We ran PBEsol on a neutral Cu interstitial in Sr2MnSi2O7 in P-421m (48-atom cell) and found that its computed maximum gap around the Fermi energy is 1.410 eV and its computed gap between the highest occupied and lowest unoccupied levels is 1.410 eV.
We ran HSE06 on a neutral phosphorus monovacancy in LuRb$_{3}$P$_{2}$O$_{8}$ in P$\bar{3}$m1, trigonal (42-atom supercell) and found that its computed maximum gap around the Fermi energy is 3.167 eV, its computed gap between the highest occupied and lowest unoccupied levels is 1.490 eV, its total spin magnetic moment of the cell is 1 μB and its largest atomic spin magnetic moment is 0.574 μB.
We ran AM05 on Ag$_{6}$GeSO$_{8}$ in I4$_{1}$/amd, tetragonal and found that its computed maximum gap around the Fermi energy is 0.530 eV and its computed gap between the highest occupied and lowest unoccupied levels is 0.000 eV.
When S substituting for O (site 7 of 9) in Y2Sc4O9 in Cm (5.56% S) is calculated with r²SCAN, the computed maximum gap around the Fermi energy is 3.636 eV and the computed gap between the highest occupied and lowest unoccupied levels is 3.636 eV.
When a neutral B vacancy in SrZnB2O5 in C2 (27-atom cell) is calculated with r²SCAN, the computed maximum gap around the Fermi energy is 2.551 eV and the computed gap between the highest occupied and lowest unoccupied levels is 1.110 eV.
We ran r²SCAN+D3(BJ)-ATM on Mg3Nb6O11 in P-3m1 and found that its computed maximum gap around the Fermi energy is 0.492 eV and its computed gap between the highest occupied and lowest unoccupied levels is 0.492 eV.
We ran DD-r²SCANH on orthorhombic copper zinc silicon selenide and found that its computed maximum gap around the Fermi energy is 1.742 eV and its computed gap between the highest occupied and lowest unoccupied levels is 1.742 eV. Experimentally, it has a band gap of 2.2 eV (wurtz-stannite, 300 K, indirect).
When a scandium-on-yttrium substitution in β-YDS in C2/m, monoclinic (with 25% scandium) is calculated with HSEsol, the computed maximum gap around the Fermi energy is 6.636 eV and the computed gap between the highest occupied and lowest unoccupied levels is 6.636 eV.
When a neutral oxygen monovacancy (site 3 of 4) in Zn$_{3}$CdO$_{4}$ in P2$_{1}$, monoclinic (32-atom supercell) is calculated with DSH, the computed maximum gap around the Fermi energy is 3.146 eV and the computed gap between the highest occupied and lowest unoccupied levels is 3.146 eV. Experimentally, Zn3CdO4 (alloy, P63mc) has a band gap of 2.46 eV (film, near-band-edge luminescence).
We ran PBEsol on a neutral calcium antisite on the barium site (site 2 of 2) in CaBa$_{3}$Te$_{4}$ in Cmmm, orthorhombic (32-atom supercell) and found that its computed maximum gap around the Fermi energy is 1.394 eV and its computed gap between the highest occupied and lowest unoccupied levels is 1.394 eV.
We ran M06 on MgCdTe2 in P1 and found that its computed maximum gap around the Fermi energy is 2.776 eV and its computed gap between the highest occupied and lowest unoccupied levels is 2.776 eV.
When a neutral thallium self-interstitial in TlAgNa$_{2}$F$_{6}$ in R3, rhombohedral (30-atom supercell) is calculated with DD-RSH-CAM (remark: doubtful), the computed maximum gap around the Fermi energy is 1.201 eV, the computed gap between the highest occupied and lowest unoccupied levels is 0.000 eV, the total spin magnetic moment of the cell is 0.500 μB and the largest atomic spin magnetic moment is 0.279 μB.
When a chlorine-on-sulfur substitution (site 4 of 7) in Zn$_{6}$Mg$_{2}$S$_{7}$Se in P3m1, trigonal (1 out of 21) is calculated with r²SCAN, the computed maximum gap around the Fermi energy is 1.935 eV and the computed gap between the highest occupied and lowest unoccupied levels is 0.000 eV.
When a neutral hafnium monovacancy in hafnium zirconate in I4$_{1}$md, tetragonal (48-atom supercell) is calculated with LDA (remark: doubtful: the moment doesn't fit the electron count, so bands are partly filled on this k-mesh), the computed maximum gap around the Fermi energy is 3.490 eV and the computed gap between the highest occupied and lowest unoccupied levels is 0.000 eV.
When Na substituting for K (site 3 of 3) in K3TaNb2O9 in Pm (1 in 6) is calculated with M06-SX, the computed maximum gap around the Fermi energy is 3.957 eV and the computed gap between the highest occupied and lowest unoccupied levels is 3.957 eV.
We ran WC on a germanium-on-aluminum substitution in AlLi$_{5}$S$_{4}$ in P2$_{1}$/m, monoclinic (1 out of 4) and found that its computed maximum gap around the Fermi energy is 1.685 eV and its computed gap between the highest occupied and lowest unoccupied levels is 0.097 eV.
We ran HISS on a selenium-on-tellurium substitution (site 1 of 6) in In$_{3}$SbTe$_{6}$ in P2$_{1}$/m, monoclinic (1 out of 24) and found that its computed maximum gap around the Fermi energy is 0.597 eV and its computed gap between the highest occupied and lowest unoccupied levels is 0.597 eV.
We ran r²SCAN on a neutral phosphorus antisite on the gallium site (site 5 of 6) in AlGa$_{6}$P$_{6}$As in R3m, rhombohedral (42-atom supercell) and found that its computed maximum gap around the Fermi energy is 0.512 eV and its computed gap between the highest occupied and lowest unoccupied levels is 0.255 eV.
We ran AM05 on Hf substituting for Sn in Ba3Sn2O7 in I4/mmm (1 in 4) and found that its computed maximum gap around the Fermi energy is 2.550 eV and its computed gap between the highest occupied and lowest unoccupied levels is 2.550 eV.
We ran HSE06+D3(BJ) on a neutral gallium antisite on the aluminum site in AlGa$_{3}$Se$_{2}$S$_{2}$ in P3m1, trigonal (32-atom supercell) and found that its computed maximum gap around the Fermi energy is 1.996 eV and its computed gap between the highest occupied and lowest unoccupied levels is 1.996 eV.
When S substituting for Se (next to 3 Bi) in Sn2Bi3InSe8 in C2/m (6.25% S) is calculated with HSE06, the computed maximum gap around the Fermi energy is 0.760 eV and the computed gap between the highest occupied and lowest unoccupied levels is 0.760 eV.
When Ge$_{4}$SeTe$_{3}$ in Cm, monoclinic is calculated with HSE06, the computed maximum gap around the Fermi energy is 0.746 eV and the computed gap between the highest occupied and lowest unoccupied levels is 0.746 eV.
When a silicon-on-germanium substitution in FeRuTiGe in F$\bar{4}$3m, cubic (1 out of 8) is calculated with r²SCAN+rVV10+SOC, the computed maximum gap around the Fermi energy is 0.433 eV and the computed gap between the highest occupied and lowest unoccupied levels is 0.433 eV.
When a niobium-on-aluminum substitution in beta-silver aluminum oxide (1 out of 8) is calculated with HSE06, the computed maximum gap around the Fermi energy is 1.553 eV and the computed gap between the highest occupied and lowest unoccupied levels is 1.553 eV. When undoped AgAlO2 (Pna21) is measured, the band gap is 2.95 eV (powder).